| Compound | Space group | Functional | Remark | Result | lab value |
|---|---|---|---|---|---|
| H$_2$Mn$_3$O$_{16}$P$_4$Pb$_2$ | P2$_1$/c | r2SCAN+U | - | calculated least direct gap 3.82 eV; calculated band gap with spin-orbit coupling 3.23 eV | - |
| Li$_2$SbScSe$_4$ | P2/m | DFT-HSE06 | - | calculated least direct gap 2.00 eV; calculated band gap with spin-orbit coupling 1.64 eV; calculated least direct gap with spin-orbit coupling 1.91 eV | - |
| LaNbSe$_5$V$_2$ | P1 | r2SCAN+rVV10 | - | calculated least direct gap 0.22 eV | - |
| thortveitite-type Mn2P2O7 | C2/m | r2SCAN+rVV10 | - | calculated least direct gap 3.48 eV | - |
| Cd$_2$HgO$_3$ | R$\bar{3}$m | DFT-r2SCAN | - | calculated least direct gap 0.63 eV; calculated band gap with spin-orbit coupling 0.46 eV | - |
| CeAl$_2$CmO$_6$ | Imm2 | DFT-HSE06 | - | calculated least direct gap 3.88 eV | - |
| Cl$_6$LiPuTl | P$\bar{3}$1c | r2SCAN+U | - | calculated least direct gap 1.36 eV; calculated band gap with spin-orbit coupling 1.38 eV | - |
| BiRhO3 | Cmcm | DFT-HSE06 | - | calculated least direct gap 2.32 eV; calculated band gap with spin-orbit coupling 1.90 eV; calculated least direct gap with spin-orbit coupling 2.28 eV | BiRhO3 (Pnma): band gap 1.3 eV (powder, diffuse reflectance) |
| Cl$_2$O$_2$ScV | Pmm2 | r2SCAN+U+rVV10 | - | calculated least direct gap 1.40 eV | - |
| CuLiS$_3$Sn | P2$_1$/m | DFT-r2SCAN | - | calculated least direct gap 0.46 eV; calculated band gap with spin-orbit coupling 0.46 eV | - |
| Ba$_2$GaS$_5$Ti | Cmc2$_1$ | DFT-HSE06 | - | calculated least direct gap 2.27 eV | - |
| Tl2AcNp3O12 | C2/m | r2SCAN+U | - | calculated least direct gap 1.41 eV; calculated band gap with spin-orbit coupling 0.99 eV | - |
| rutile tin dioxide | - | DFT-HSE06 | - | calculated least direct gap 2.92 eV | band gap 3.5 eV (approximate) |
| rubidium lithium bismuth chloride Rb2LiBiCl6 | Fm-3m, #225 | DFT-HSE06 | - | calculated least direct gap 4.97 eV; calculated band gap with spin-orbit coupling 3.36 eV; calculated least direct gap with spin-orbit coupling 3.89 eV | - |
| AuI$_6$Na | P$\bar{1}$ | DFT-HSE06 | - | calculated least direct gap 1.63 eV; calculated band gap with spin-orbit coupling 1.38 eV; calculated least direct gap with spin-orbit coupling 1.54 eV | - |
| AcFS | P4/nmm | DFT-HSE06 | - | calculated least direct gap 2.92 eV; calculated band gap with spin-orbit coupling 2.79 eV; calculated least direct gap with spin-orbit coupling 2.79 eV | - |
| C$_{34}$H$_{28}$O$_2$ | P$\bar{1}$ | DFT-HSE06 | - | calculated least direct gap 3.97 eV; calculated band gap with spin-orbit coupling 3.97 eV | - |
| C$_{12}$H$_{16}$NiS$_8$ | P1 | DFT-HSE06 | - | calculated least direct gap 0.34 eV; calculated band gap with spin-orbit coupling 0.34 eV; calculated least direct gap with spin-orbit coupling 0.34 eV | - |
| C$_7$H$_5$CuN$_5$O$_3$ | P$\bar{1}$ | r2SCAN+rVV10 | - | calculated least direct gap 1.68 eV | - |
| NiFe2O4 | C2/m | r2SCANh | - | calculated least direct gap 2.76 eV; density 5.39 g/cm³; energy above competing phases 20 meV/atom | NiFe2O4 (spinel, Fd-3m): density 5.268 g/cm³ |
| K3Ca2H7 | I4/mmm | DFT-HSE06 | - | calculated least direct gap 4.45 eV; calculated band gap with spin-orbit coupling 4.38 eV | - |
| C$_{10}$H$_6$Cl$_6$HgN$_2$ | P$\bar{4}$b2 | DFT-HSE06 | - | calculated least direct gap 4.37 eV; calculated band gap with spin-orbit coupling 4.10 eV; calculated least direct gap with spin-orbit coupling 4.32 eV | - |
| F$_4$MnZn | C2/c | DFT-HSE06 | - | calculated least direct gap 4.82 eV | - |
| C4H5DyN2O7S | P21/c, No. 14 | DFT-HSE06 | 4f levels left out | calculated least direct gap 4.82 eV | - |
| MoO$_6$PbSe | P$\bar{1}$ | DFT-HSE06 | - | calculated least direct gap 3.31 eV; calculated band gap with spin-orbit coupling 3.09 eV; calculated least direct gap with spin-orbit coupling 3.27 eV | - |
| Hg2In8SnSe3S13 | Cm | DFT-HSE06 | - | calculated least direct gap 1.11 eV | - |
| BaCs$_2$Cu$_2$F$_7$ | I4/mmm | DFT-HSE06 | - | calculated least direct gap 0.66 eV | - |
| NbRh$_2$Sb$_2$Y | Pmn2$_1$ | DFT-HSE06 | - | calculated least direct gap 1.40 eV; calculated band gap with spin-orbit coupling 1.07 eV; calculated least direct gap with spin-orbit coupling 1.38 eV | - |
| CaPaF6 | Fm-3m | DFT-HSE06 | - | calculated least direct gap 3.56 eV | - |